{"compound": "clinokurchatovite (CaMgB2O5)", "method": "HSE06", "V/N [Å³ per atom]": 10.2, "observed": "volume = 10.32 Å³/atom (diffraction)"}
{"compound": "tetragonal titanium nickel zinc germanide TiNi4Zn2Ge", "space_group": "P4/mmm", "method": "r²SCAN", "V/N [Å³ per atom]": 12.1}
{"compound": "tetragonal barium platinum zinc phosphide BaPtZn2P", "space_group": "I4mm", "method": "r²SCAN", "V/N [Å³ per atom]": 20.4}
{"compound": "monoclinic Mg4ClF7", "space_group": "Pm", "method": "HSE06", "V/N [Å³ per atom]": 14.5}
{"compound": "C28H20N4O10", "space_group": "P-1", "method": "r2SCAN+rVV10", "V/N [Å³ per atom]": 9.2}
{"compound": "orthorhombic gallium(II) oxide", "space_group": "Imm2", "system": "-1% uniaxial strain along [010]", "method": "LAK", "V/N [Å³ per atom]": 15.8}
{"compound": "monoclinic LiHP2O6", "space_group": "C2/c", "method": "r²SCAN", "V/N [Å³ per atom]": 11.8}
{"compound": "TlPbGeO3F", "space_group": "P-6m2", "system": "at 15 GPa", "method": "HSE06", "V/N [Å³ per atom]": 16.4}